Calculated properties

r2SCAN meta-GGA run on theta-alumina (C2/m), +3.6% strain along the [100] axis, no transverse cell relaxation (remark: doubtful: two programs disagree under PBEsol) finished: elastic strain energy = 10.39 meV atom⁻¹
HSE06 hybrid DFT run on 4H-silicon carbide, Al-on-Si substitution complexed with a N-on-C substitution finished: total magnetic moment in charge state 0 = 0 μB
r2SCAN+rVV10 run on monoclinic Bi₂Ti₄O₁₁(100) covered by cubic Cu₃TaS₄(100) finished: shortest nearest-neighbour distance across the interface = 1.87 angstrom
r2SCAN+rVV10 run on C₁₅H₁₇N₃OS (P1̄) finished: C–H nearest-neighbor distance = 1.08 angstrom, C–N nearest-neighbor distance = 1.30 angstrom, N–N nearest-neighbor distance = 1.35 angstrom, C–O nearest-neighbor distance = 1.36 angstrom, C–C nearest-neighbor distance = 1.38 angstrom, C–S nearest-neighbor distance = 1.73 angstrom
r2SCAN meta-GGA run on Ti2PTe (R3m) (remark: metallic, and in good metals electrons carry most of the heat) finished: K/μ = 1.62, longitudinal wave velocity = 5.86 km/s, transverse sound velocity = 3.41 km/s, Debye sound velocity vD = 3.78 km/s, characteristic Debye temperature Θ = 427 K, amorphous limit of the lattice thermal conductivity = 1.0 W/(m·K)
r2SCAN meta-GGA run on Zr2CoNiSi2 (C2/m), +0.75% uniaxial strain along [100] finished: atomic volume = 15 Å³/atom
HSEsol run on BaHo₂O₅Zn (Pnma) finished: atomic volume = 13 Å³/atom; vs measured: volume 13.87 Å³/atom (diffraction)
r2SCAN + spin-orbit coupling run on wurtzite copper hydride, hole-type charge carriers (remark: The undoped crystal's own electrons and holes change the coefficient by 10 μV/K or more up to 10¹⁸ per cm³ at 600 K and up to 10¹⁹ at 900 K, and the second set's often at heavier doping and lower temperature too. Those values hang on the gap, and on giving electrons and holes the same relaxation time. r2SCAN usually makes a gap too narrow. HSE06 gives these bands a gap of 1.46 eV) finished: Seebeck coefficient at 600 K and a carrier concentration of 1e+18 cm⁻³ = 637 μV/K, Seebeck coefficient at 600 K and a carrier concentration of 1e+19 cm⁻³ = 461 μV/K, Seebeck coefficient at 600 K and a carrier concentration of 1e+20 cm⁻³ = 271 μV/K, Seebeck coefficient at 600 K and a carrier concentration of 1e+21 cm⁻³ = 118 μV/K
PET-MAD-S 1.6 (machine-learned potential) run on Ag2SnCl6 (R-3) finished: E_form = -0.9 eV/atom
optB88-vdW run on ReSeTe (Pm) finished: atomic volume = 24 Å³/atom
r2SCAN0 run on BeHSbSr (P3m1) finished: calculated VBM–CBM gap = 2.8 eV
r2SCAN+rVV10 with HSE06 band edges run on AsInS₃ (Pnma), As on the In site, at the chemical potential limit most favorable to the defect (remark: further charges may be stable) finished: E_form (EF at midgap) = -0.02 eV
r2SCAN meta-GGA run on Ge₆Nb₅Ti₅ (Amm2) finished: titanium 3d density of states at the Fermi energy per eV per titanium atom = 1.02, niobium 4d density of states at the Fermi energy per eV per niobium atom = 0.90, germanium 4s density of states at the Fermi energy per eV per germanium atom = 0.021, germanium 4p density of states at the Fermi energy per eV per germanium atom = 0.10
r2SCAN meta-GGA run on BNa₃O₈P₂ (C2/c) finished: ρ = 2.74 g/cm3, energy relative to the most stable decomposition products = -7 meV atom⁻¹, cohesive energy Ec = 5.25 eV/atom; vs measured: density 2.72 g/cm³ (monoclinic, X-ray density)
SevenNet-0 (machine-learned potential) run on ScSn₂Y (Amm2) finished: min. optical phonon freq. at Γ (imag. as negative) = 41.82 cm-1
r2SCAN+rVV10 run on As₃OSr₃Ta (Pnma), T = 300 K finished: intragrain lattice thermal conductivity along a for a grain size of 100 nm = 2.8 W/(m·K), lattice thermal conductivity κL of an individual 100 nm crystallite along the b axis = 2.6 W/(m·K), c-axis lattice thermal conductivity of a single 100 nm grain = 1.3 W/(m·K)